Computed values

crystal; symmetry; system; experiment; method; remark; result
WMo3C4; Pmm2; -; -; PBEsol; -; incompressibility 382 GPa
thortveitite-type Sc2Ge2O7; C2/m; (111) surface, ending in O over O and Sc, from the bulk band edges; -; r2SCAN; -; valence band maximum below the vacuum level 7.4 eV
cubic Ba4InNb3O12; Im-3m, no. 229; -; -; r2SCAN; -; theoretical density 6.67 g/cc
cubic TaNiGa; F-43m, no. 216; -; -; r2SCAN; -; "first-order pressure coefficient of the electronic gap -1.9 meV/GPa; calculated volumetric deformation potential of the energy gap 0.35 eV; calculated aV (lowest direct gap) 0.35 eV; bulk modulus 183 GPa"
BaCaMgTe3; Cmcm; -; -; r²SCAN+rVV10 shifted to the HSE06 gap; -; "refractive index along the a axis at 589 nm 2.63; refractive index at 589 nm for light polarized along b 2.62; index of refraction along c at a wavelength of 589 nm 2.64"
cubic Mg3ZnO4; Pm-3m, no. 221; -; -; r2SCAN; -; "Mg root mean square displacement (1D RMSD) at 0 K 0.048 Å; Zn root mean square displacement (1D RMSD) at 0 K 0.039 Å; O root mean square displacement (1D RMSD) at 0 K 0.052 Å"
YCdScTe4; Imma; -; -; r²SCAN+rVV10; -; "elastic shear modulus 15 GPa; Young's modulus E 41 GPa"
MgGa2Te4; R-3m; sheet, 1 layer; -; r²SCAN+D3(BJ); -; cleavage energy Ecl 0.3 J/m^2
K3NaV2O7; C2/m; -; -; r2SCAN; -; "Pugh's ratio B/G 1.77; longitudinal speed of sound 4.93 km/s; transverse acoustic velocity 2.80 km/s; average sound speed v_avg 3.11 km/s; Debye temperature TD 368 K; minimal lattice thermal conductivity (k_min) 0.92 W/m-K"
wolframite InTaO4; P2/c; -; bulk modulus 179 GPa (powder, X-ray diffraction under pressure); PBE+D3; -; incompressibility 173 GPa
TiTaSb; I4/mmm; +5.4% shear strain between [001] and [110]; -; r2SCAN; without LO-TO splitting; highest phonon wavenumber at q = 0 (without LO–TO splitting) 246 1/cm
orthorhombic MnV2O5; Cmcm, no. 63; -; -; r²SCAN+U; -; "vibrational contribution to the free energy at 50 K 70 meV atom⁻¹; vibrational contribution to the free energy at 100 K 69 meV atom⁻¹; vibrational contribution to the free energy at 200 K 61 meV atom⁻¹; vibrational contribution to the free energy at 298 K 47 meV atom⁻¹; vibrational contribution to the free energy at 600 K -32 meV atom⁻¹; vibrational contribution to the free energy at 1000 K -192 meV atom⁻¹"
hexagonal K2CaSi2O5(CO3); P6322, no. 182; -; -; r2SCAN; -; "mean force-constant self-term for K 47 N/m; mean force-constant self-term for Ca 128 N/m; mean force-constant self-term for Si 751 N/m; mean force-constant self-term for C 933 N/m; mean force-constant self-term for O 358 N/m"
monoclinic Al3AsSb2; Cm, no. 8; -; -; PBEsol; -; calculated band gap 0.0 eV
tetragonal Au4Zn4Ge; I4/mmm, no. 139; -; -; LDA; -; electronic density of states near the Fermi level (within about 0.2 eV) 0.270 states/eV per atom
tetragonal WMnIr2; P4/mmm, no. 123; -; -; r²SCAN+SOC; -; spin contribution to the magnetization 0.33 T
YMg6Zr; P-6m2; -; -; r2SCAN; -; "main component Vzz of the EFG tensor at Y 2.19 ×10²¹ V/m²; asymmetry parameter η of the Y EFG tensor 0.00; main component Vzz of the EFG tensor at Zr 3.84 ×10²¹ V/m²; asymmetry parameter η of the Zr EFG tensor 0.00; magnitude of the Zr quadrupole coupling constant 16.3 MHz; max. NQR freq. (Zr) 4.90 MHz"
orthorhombic IrInSn3; Pmma, no. 51; -; -; r2SCAN; -; "ε″ (interband, 3 eV) 14; ε″ (interband, 5 eV) 8.3"
K2Mg2AsP; P4mm; -; -; r²SCAN+rVV10; -; "me* in the ab plane 0.21 mₑ; electron effective mass along the c axis 0.24 mₑ"
W2Mo2Se3Te5; Cm; -; -; r²SCAN+rVV10; doubtful; me* 0.54 mₑ
tetragonal HfPt5Zn2; I4/mmm, no. 139; -; -; r2SCAN; -; ΔHf -0.9 eV atom⁻¹
orthorhombic TmAu3; Pmmn, no. 59; -; -; r2SCAN; -; "plasma frequency ωp 4.97 eV; rms electron group velocity at EF 7.54 ×10⁵ m/s; ρ0 × λ 16.1 ×10⁻¹⁶ Ω m²; smallest principal plasma frequency 4.53 eV; maximum plasma frequency 5.23 eV; electrical resistivity times electron mean free path (ρ·λ) for transport along the best axis 14.7 ×10⁻¹⁶ Ω m²"
monoclinic Tl2Y2UTe6; C2/m, no. 12; -; -; r²SCAN+rVV10; -; "dNN(U–Te) 3.07 Å; dNN(Y–Te) 3.08 Å; dNN(Tl–Te) 3.41 Å"
tetragonal Ti5Co3; P4/mmm, no. 123; -; -; r2SCAN; -; incompressibility 143 GPa
tetragonal TiSn4O10; P42/mnm, no. 136; temperature: 300; -; r2SCAN; -; "highest principal lattice thermal conductivity (LTC) at 300 K from an r2SCAN phonon BTE calculation 21.64 W/m-K; isotopically pure average lattice thermal conductivity at 300 K (r2SCAN, BTE) 21.08 W/m-K; proportion of heat-carrying phonon scattering due to four-phonon interactions in an r2SCAN BTE calculation at 300 K 3.5 %; MFP below which phonons contribute 50% of κ_lat at 300 K (r²SCAN, BTE) 73.3 nm; r2SCAN-BTE κl ∥ a at 300 K 19.35 W/m-K; b-axis κl at T = 300 K obtained by solving the BTE with the r²SCAN functional 19.35 W/m-K"
Ge3Se2S; P3m1; -; -; r²SCAN+rVV10; -; V/N 22 A^3/atom
stibnite-type BiSbSe3; -; Sn dopant on a Bi site (Sn_Bi); -; r²SCAN+rVV10 with HSE06 band edges; further charges may be stable; "zero-phonon line for electron capture in charge state 0 0.85 eV; Franck–Condon shift for electron capture at charge 0 0.23 eV; mean phonon energy of the q → q − 1 electron-capture transition with q = 0 17 meV; lower-bound Huang-Rhys factor for capture of an electron by the defect with charge 0 13.6; classical electron capture barrier for charge state 0 0.42 eV; emission maximum assuming radiative electron capture by a center of charge 0 0.62 eV"
tetragonal CoMnCrO4; P4122, no. 91; T = 600 K; -; r²SCAN+U; -; "κ_lat 14 W/m-K; lattice thermal conductivity κ_pure of isotopically pure material 14 W/m-K; phonon thermal conductivity for a grain size of 100 nm 8.7 W/m-K; phonon thermal diffusivity Dph 3.8 mm²/s; constant-volume heat capacity 3.69 MJ/(m³ K); heat-capacity-weighted anharmonic phonon linewidth as a percentage of frequency 1.2"
monoclinic Tl2NiCo3F12; C2/m, no. 12; -; -; r²SCAN+U; -; "energy above hull (E_hull) 55 meV atom⁻¹; theoretical density 5.33 g/cc; ΔHf (incl. SOC) -2.165 eV atom⁻¹"
monoclinic SnSiSe3; P21/c, no. 14; antisite Se on the Sn sublattice (Se_Sn); -; r²SCAN+rVV10 with HSE06 band edges; further charges may be stable; "zero-phonon line for electron capture in charge state +2 1.97 eV; Franck–Condon shift for electron capture at charge +2 0.37 eV; mean phonon energy of the q → q − 1 electron-capture transition with q = +2 22 meV; classical electron capture barrier for charge state +2 1.75 eV; emission maximum assuming radiative electron capture by a center of charge +2 1.60 eV; photoluminescence linewidth at 300 K for recombination of a conduction-band electron with the defect in charge state +2 0.33 eV"
cubic InP; F-43m, no. 216; P-vacancy-assisted migration of P-site Se, zinc-blende, neutral charge state; -; r2SCAN; -; "E_mig for 3D diffusion 2.21 eV; maximum saddle-point energy of jumps in which the solute moves 1.81 eV"
trigonal ScInAl2O6; P-3m1, no. 164; -; -; PBEsol; -; "lowest ω_opt(Γ) (< 0 if imaginary) 110.0 1/cm; ⟨ε∞⟩ 4.027; n∞ (orientational average) 2.007; Δn (ne − no) -0.068"